Task: estimate the r2SCAN and r2SCAN+rVV10 result for triclinic C2H5N3NaO4PS (#2).
Answer: highest infrared-active longitudinal optical mode frequency 3594 cm⁻¹

Task: estimate the DFT (r2SCAN) result for monoclinic Nb3Se4 (#12).
Answer: enthalpy of formation -1.0 eV atom⁻¹

Q: What does HSEsol give for tetragonal CrHfF6 (#139) (AFM stacking of FM (101) layers)?
A: The net spin moment is 0.0 μ_B/atom.

Task: estimate the r2SCAN+rVV10 result for the neutral S vacancy in orthorhombic PbIn2S4 (#62).
Answer: change in net magnetic moment per vacancy 0.00 Bohr magnetons

Q: What does DFT (r2SCAN) give for cubic BaMg3O4 (#221)?
A: The bulk modulus K is 112 GPa.

Q: What does DFT (r2SCAN) give for cubic Ba2ZnTeO6 (#225)?
A: The shear modulus is 60.0 GPa, the Young's modulus is 156 GPa, the transverse contraction ratio is 0.30, the ρ_calc is 6.92 g/cm^3, the bulk modulus is 133 GPa and the A^U is 1.7.
Experimentally, Ba2ZnTeO6 (12-layer polytype, R-3m) has a bulk modulus of 108 GPa (powder, synchrotron X-ray diffraction in a diamond anvil cell with neon).

Task: estimate the DFT (r2SCAN) result for orthorhombic Ta5Ga2Sn (#69).
Answer: ρ_calc 13.91 g/cm^3, decomposition energy ΔE_d (compound minus competing phases) 16 meV per atom, cohesive energy (E_coh) 6.33 eV atom⁻¹ and DOS(E_F) 0.61 per eV per atom

Q: What does PBE0 give for the vacancy–F complex (V_Ca–F_i) in cubic calcium fluoride (CaF2) (#225) (remark: the host may rearrange around v_Ca–F_i(+1))?
A: The ε(+/0) − E_v is 1.26 eV.

Task: estimate the DFT (r2SCAN) result for hexagonal Mg3ReH7 (#194) (remark: has imaginary modes).
Answer: frequency of the most unstable phonon mode -119 cm⁻¹ and phonon cutoff frequency 1945 cm⁻¹

Q: What does r2SCAN+D3(BJ)+SOC give for a neutral Al-on-Cu antisite defect (site 2 of 3) in orthorhombic ordered Ta0.5Nb0.5CuAl (#38) (36-atom supercell, referenced to the pure elements)?
A: The formation enthalpy is -0.1 eV.

Task: estimate the r2SCAN+U result for monoclinic BaCuPuO5 (#15).
Answer: shortest Cu–O bond length 1.91 Å, shortest Pu–O bond length 2.01 Å and shortest Ba–O bond length 2.59 Å

Task: estimate the DFT-PBEsol result for rhombohedral Lu3Fe2Co6Ni (#166) (cell parameters taken from Y3Fe2Co6Ni).
Answer: net spin moment 1.0 μ_B/atom

Task: estimate the SevenNet-0 (machine-learned potential) result for rhombohedral Zn2BiSbO6 (#148).
Answer: lowest optical-branch frequency at the BZ center (negative for an imaginary mode) 21.89 cm⁻¹

Q: What does r2SCAN+rVV10 give for monoclinic Sb2Te2O7 (#12)?
A: The average Bader volume per Sb atom is 19.6 Å^3, the average Bader volume per Te atom is 17.1 Å^3 and the average Bader volume per O atom is 14.5 Å^3.

Q: What does r2SCAN shifted to the HSE06 gap give for rhombohedral Sr3Nb2O8 (#166)?
A: The direct absorption onset at α = 1 μm⁻¹ is 6.18 eV, the theoretical absorption onset energy minus bandgap is 0.35 eV, the direct absorption onset at α = 10 μm⁻¹ is 6.55 eV, the α_dir(589 nm) is 0.00 per μm and the η_max of an ideal 0.5 μm thick solar cell (direct transitions only) is 0.0 %.

Task: estimate the r2SCAN+rVV10 with HSE06 band edges result for a Cd-on-Te antisite defect in orthorhombic ordered Mg0.5Cd0.5Te (#31) (2a position (0, 0.08, 0.37), optimal growth conditions for forming this defect) (remark: further charges may be stable).
Answer: E_form at the VBM (q = +2) 0.57 eV, E_form at the VBM (q = +1) 1.78 eV, E_form at the VBM (q = 0) 2.96 eV, E_form at the VBM (q = -1) 4.95 eV and E_form at the VBM (q = -2) 7.71 eV

Q: What does DFT (r2SCAN) give for monoclinic TiPtCu2 (#8)?
A: The theoretical VBM–CBM gap is 0.0 eV.

Q: What does r2SCAN with HSE06 band edges give for a F dopant on an O site in orthorhombic magnesium selenate (MgSeO4) (#62) (8d (0.12, 0.05, 0.33), μ_i fixed by the compound's decomposition products)?
A: The energy of defect formation with the Fermi level at the gap centre is 2.00 eV.

Task: estimate the DFT (r2SCAN) result for tetragonal BaTb2PdO5 (#127) (temp. 300 K).
Answer: median mean free path of heat-carrying phonons 11 nm, median v_g (heat carriers) 2.5 km s⁻¹ and median phonon scattering time for heat-carrying modes 4.7 ps

Q: What does r2SCAN+DMFT at 600 K with a fixed double counting give for tetragonal Zr2CoRh5 (#123) (double counting: fixed, bands: r2scan, kelvin: 600)?
A: The magnetic-ion character at the poorer band edge in DMFT, set to 0 if gapless or if a wide band determines the gap is 0.00 %.

Q: What does DFT (r2SCAN) give for cubic MgTaCo4 (#216)?
A: The ħω_p (intraband, unscreened) is 3.28 eV, the energy of the lowest plasmon mode is 16.07 eV, the plasmonic figure of merit −ε′/ε″ at 633 nm is 0.18, the solar energy absorption of an opaque layer is 37 %, the fraction of daylight transmitted by a 10-nm-thick film is 21 % and the absorptive part ε_2 of the interband dielectric function averaged from 800 to 2500 nm is 54.

Q: What does r2SCAN+rVV10 give for InGaO3(0001) covered by AuSn4(001) (remark: this method failed a lab check: work of separation)?
A: The work of separation is 1.51 J/m2.

Q: What does r2SCAN+rVV10 give for trigonal PbEu3I8 (#156)?
A: The valence-band hole effective mass within the ab plane is 12 m_0.

Task: estimate the PET-OMat-S (machine-learned potential) result for trigonal Cd6S2SeTe3 (#156).
Answer: single-crystal elastic constant C44 11.79 GPa, Poisson's ratio ν_H in the Hill approximation 0.344, longitudinal sound velocity v_l (polycrystalline) 3.352 km s⁻¹, polycrystalline shear wave velocity 1.636 km s⁻¹ and Debye temperature Θ_D from the average sound velocity 172.9 K